formula  space group  functional  remark  result  expt.
Mo3Sb7  Im-3m  r2SCAN  -  highest phonon frequency 246 cm-1; mean phonon frequency 140 cm-1; Debye temperature of the mean phonon frequency 268 K; widest phonon gap 14 cm-1; zero point energy 26.0 meV/atom; isochoric specific heat at 298 K 0.210 J/(g K)  Debye temperature = 283 K (polycrystal, calorimetric, relaxation calorimetry)
Bi4Ti3O12  Pc  r2SCAN  -  highest phonon frequency 863 cm-1; highest longitudinal phonon frequency at gamma 863 cm-1; mean phonon frequency 316 cm-1; Debye temperature of the mean phonon frequency 607 K; widest phonon gap 0 cm-1; zero point energy 58.8 meV/atom  -
FeScIrO₆  P-31c  r2SCAN+U  may be too low, without LO-TO splitting  highest phonon frequency 710 cm-1  -
stranskiite (CuZn₂(AsO₄)₂)  -  r2SCAN  -  highest phonon frequency 915 cm-1; highest longitudinal phonon frequency at gamma 905 cm-1; mean phonon frequency 384 cm-1; Debye temperature of the mean phonon frequency 737 K; widest phonon gap 174 cm-1; zero point energy 71.5 meV/atom  -
baddeleyite-type NbON  P21/c  r2SCAN  -  highest phonon frequency 827 cm-1; mean phonon frequency 420 cm-1; Debye temperature of the mean phonon frequency 806 K; widest phonon gap 0 cm-1; zero point energy 78.2 meV/atom; isochoric specific heat at 298 K 0.430 J/(g K)  -
tantalum monoxide (TaO)  Pm-3m  r2SCAN  may be too low, without LO-TO splitting  highest phonon frequency 643 cm-1  -
LiPbP3O9  P-1  r2SCAN  -  highest phonon frequency 1329 cm-1; highest longitudinal phonon frequency at gamma 1329 cm-1; mean phonon frequency 495 cm-1; Debye temperature of the mean phonon frequency 950 K; widest phonon gap 97 cm-1; zero point energy 92.0 meV/atom  -
SrVSi₂O₆  C2/c  r2SCAN+U  -  highest phonon frequency 1140 cm-1; highest longitudinal phonon frequency at gamma 1116 cm-1; mean phonon frequency 459 cm-1; Debye temperature of the mean phonon frequency 881 K; widest phonon gap 156 cm-1; zero point energy 85.4 meV/atom  -
Mn₃Fe₂Ge₃  P6₃/mcm  r2SCAN  -  highest phonon frequency 318 cm-1; mean phonon frequency 183 cm-1; Debye temperature of the mean phonon frequency 352 K; widest phonon gap 0 cm-1; zero point energy 34.1 meV/atom; isochoric specific heat at 298 K 0.376 J/(g K)  -
ZrFeSi  Pnma  r2SCAN  may be too low, without LO-TO splitting  highest phonon frequency 402 cm-1  -
K2Co3V2O8(OH)2  C2/m  r2SCAN+U  -  highest phonon frequency 3601 cm-1; highest longitudinal phonon frequency at gamma 3600 cm-1; mean phonon frequency 492 cm-1; Debye temperature of the mean phonon frequency 943 K; widest phonon gap 2616 cm-1; zero point energy 91.4 meV/atom  -
Hf₇ZrO₁₆  P1  r2SCAN  -  highest phonon frequency 789 cm-1; highest longitudinal phonon frequency at gamma 789 cm-1; mean phonon frequency 368 cm-1; Debye temperature of the mean phonon frequency 706 K; widest phonon gap 0 cm-1; zero point energy 68.5 meV/atom  -
yttria (Y₂O₃)  R-3c  r2SCAN  -  highest phonon frequency 624 cm-1; highest longitudinal phonon frequency at gamma 624 cm-1; mean phonon frequency 311 cm-1; Debye temperature of the mean phonon frequency 596 K; widest phonon gap 0 cm-1; zero point energy 57.8 meV/atom  Y2O3 (Ia-3): Debye temperature = 460 K (approximate)
wurtzite magnesium telluride  -  r2SCAN+rVV10  -  highest phonon frequency 291 cm-1; highest longitudinal phonon frequency at gamma 291 cm-1; mean phonon frequency 160 cm-1; Debye temperature of the mean phonon frequency 306 K; widest phonon gap 111 cm-1; zero point energy 29.7 meV/atom  MgTe (phase not stated): zone-centre LO phonon = 292 cm⁻¹ (300 K, Raman spectroscopy)
SrPdIn₂  Cmcm  r2SCAN  -  highest phonon frequency 161 cm-1; mean phonon frequency 102 cm-1; Debye temperature of the mean phonon frequency 196 K; widest phonon gap 0 cm-1; zero point energy 19.0 meV/atom; isochoric specific heat at 298 K 0.230 J/(g K)  -
Na₃Ca₂BiO₆  Fddd  r2SCAN  -  highest phonon frequency 561 cm-1; highest longitudinal phonon frequency at gamma 561 cm-1; mean phonon frequency 289 cm-1; Debye temperature of the mean phonon frequency 554 K; widest phonon gap 15 cm-1; zero point energy 53.7 meV/atom  -
GeAsSe  C2/m  r2SCAN+rVV10  -  highest phonon frequency 315 cm-1; mean phonon frequency 165 cm-1; Debye temperature of the mean phonon frequency 316 K; widest phonon gap 28 cm-1; zero point energy 30.7 meV/atom; isochoric specific heat at 298 K 0.310 J/(g K)  -
Y₃RuO₇  C222₁  r2SCAN  -  highest phonon frequency 778 cm-1; mean phonon frequency 338 cm-1; Debye temperature of the mean phonon frequency 649 K; widest phonon gap 0 cm-1; zero point energy 62.9 meV/atom; isochoric specific heat at 298 K 0.449 J/(g K)  -
YbPdGa₂  Cmcm  r2SCAN  -  highest phonon frequency 218 cm-1; mean phonon frequency 121 cm-1; Debye temperature of the mean phonon frequency 232 K; widest phonon gap 17 cm-1; zero point energy 22.5 meV/atom; isochoric specific heat at 298 K 0.231 J/(g K)  -
Ba6N2Te3  R-3c  r2SCAN+rVV10  -  highest phonon frequency 391 cm-1; highest longitudinal phonon frequency at gamma 389 cm-1; mean phonon frequency 119 cm-1; Debye temperature of the mean phonon frequency 228 K; widest phonon gap 38 cm-1; zero point energy 22.1 meV/atom  -
silver(II) fluorosulfate (AgS₂O₆F₂)  P2₁/c  r2SCAN  -  highest phonon frequency 1341 cm-1; mean phonon frequency 468 cm-1; Debye temperature of the mean phonon frequency 898 K; widest phonon gap 233 cm-1; zero point energy 87.1 meV/atom; isochoric specific heat at 298 K 0.600 J/(g K)  -
CoTa₂F₁₂  P-1  r2SCAN+U+rVV10  -  highest phonon frequency 741 cm-1; highest longitudinal phonon frequency at gamma 739 cm-1; mean phonon frequency 298 cm-1; Debye temperature of the mean phonon frequency 572 K; widest phonon gap 111 cm-1; zero point energy 55.4 meV/atom  -
FeSeS  P2₁/c  r2SCAN  -  highest phonon frequency 417 cm-1; highest longitudinal phonon frequency at gamma 417 cm-1; mean phonon frequency 268 cm-1; Debye temperature of the mean phonon frequency 515 K; widest phonon gap 0 cm-1; zero point energy 49.9 meV/atom  -
BeS  P63mc  r2SCAN  -  highest phonon frequency 674 cm-1; highest longitudinal phonon frequency at gamma 674 cm-1; mean phonon frequency 406 cm-1; Debye temperature of the mean phonon frequency 778 K; widest phonon gap 125 cm-1; zero point energy 75.4 meV/atom  -
Cu2HgSnTe4  I-42m  r2SCAN+rVV10  may be too low, without LO-TO splitting  highest phonon frequency 194 cm-1  -
YMnF5  C2/c  r2SCAN+U  -  highest phonon frequency 607 cm-1; highest longitudinal phonon frequency at gamma 607 cm-1; mean phonon frequency 241 cm-1; Debye temperature of the mean phonon frequency 462 K; widest phonon gap 0 cm-1; zero point energy 44.8 meV/atom  -
triclinic Mn₄Al₁₁  -  r2SCAN  -  highest phonon frequency 433 cm-1; mean phonon frequency 260 cm-1; Debye temperature of the mean phonon frequency 499 K; widest phonon gap 0 cm-1; zero point energy 48.4 meV/atom; isochoric specific heat at 298 K 0.630 J/(g K)  -
Sr₂AlSbTe₅  Cmc2₁  r2SCAN+rVV10  -  highest phonon frequency 354 cm-1; highest longitudinal phonon frequency at gamma 354 cm-1; mean phonon frequency 113 cm-1; Debye temperature of the mean phonon frequency 217 K; widest phonon gap 95 cm-1; zero point energy 21.0 meV/atom  -
CaAgAs  P-62m  r2SCAN  may be too low, without LO-TO splitting  highest phonon frequency 238 cm-1  -
Mg2FeO4  Cmmm  r2SCAN+U  -  highest phonon frequency 722 cm-1; highest longitudinal phonon frequency at gamma 722 cm-1; mean phonon frequency 423 cm-1; Debye temperature of the mean phonon frequency 811 K; widest phonon gap 0 cm-1; zero point energy 78.6 meV/atom  -
DyP₅  P2₁/m  r2SCAN  -  highest phonon frequency 507 cm-1; mean phonon frequency 270 cm-1; Debye temperature of the mean phonon frequency 519 K; widest phonon gap 87 cm-1; zero point energy 50.3 meV/atom; isochoric specific heat at 298 K 0.400 J/(g K)  -
LaGaOS₂  Pca2₁  r2SCAN  -  highest phonon frequency 522 cm-1; highest longitudinal phonon frequency at gamma 522 cm-1; mean phonon frequency 233 cm-1; Debye temperature of the mean phonon frequency 448 K; widest phonon gap 23 cm-1; zero point energy 43.4 meV/atom  -